DFT results

(101) AuTl2 surface (I4/mcm, #140), 4.5 Å thick film by GGA-PBE -> surface energy per unit area 0.3 J/m^2
MgZnO2 (R3m, #160), (0001) in-plane biaxial strain of -0.75% by GGA-PBEsol -> theoretical smallest direct gap 1.644 eV [lab value: MgZnO2 (alloy, P63mc): band gap 4.5 eV (film)]
ilmenite potassium metaantimonate by r²SCAN+rVV10 -> mass density 4.57 g/cm³, formation energy ΔEcp relative to the most competing phases 12 meV atom⁻¹, atomisation energy per atom 4.29 eV/atom
Cu3Au-type HfIr3 by revPBE -> frequency of the lowest Γ-point optical mode (negative values denote imaginary frequencies) 131.6 cm^-1
hcp metallic silver (P6_3/mmc, #194) by GGA-PBEsol -> mean atomic volume 17 Å³ per atom [lab value: volume 17.81 Å³/atom (diffraction)]
InGaNSb (R3m) by r2SCAN meta-GGA -> mean atomic volume 22 Å³ per atom
Ge3Si (P-4m2, #115), +3% biaxial strain parallel to (001), zero out-of-plane strain by GGA-PBEsol -> energy relative to the unstrained structure 20.00 meV atom⁻¹, average in-plane normal stress (+ tensile, − compressive) 4.525 GPa
strontium molybdate(VI) (P4/nbm, #125) by r²SCAN+rVV10 -> magnetization M 0.0 μB per atom
FeVO(PO4) (P-1, #2) by r²SCAN+U -> mass density 3.99 g/cm³
dicesium sulfide (P-3m1, #164) by r2SCAN meta-GGA -> ε_inf 3.49
AuCu3-type YIn3 (Pm-3m, #221), under 2 GPa pressure by r2SCAN meta-GGA -> bulk resistivity at room temperature 12 micro-ohm cm [lab value: YIn3 (Pm-3m) at ambient pressure: resistivity 8 μΩ cm (single crystal, 295 K, four-wire resistance)]
AlCu (P4/mmm, #123) by GGA-PBEsol -> out-of-plane (c-axis) ρλ product 6.966 10⁻¹⁶ Ω m²
layered lithium cobalt dioxide (R-3m, #166) by r²SCAN+U -> mean atomic volume 8 Å³ per atom [lab value: volume 8.06 Å³/atom (diffraction)]
LiSr4Pd3H12 (P4/mmm, #123) by r2SCAN meta-GGA -> mean atomic volume 11 Å³ per atom
Sr2NiH2O2 (I4/mmm, #139) by r2SCAN meta-GGA -> maximum on-site magnetic moment 1.13 Bohr magnetons, volume magnetization μ0M 0.00 T, energy gain of the FM state over the most stable alternative spin configuration -273 meV per magnetic atom
calcite-type gallium orthoborate by GGA-PBEsol -> theoretical maximum gap around the Fermi energy 3.683 eV, theoretical energy of the lowest unoccupied state relative to the highest occupied state 3.683 eV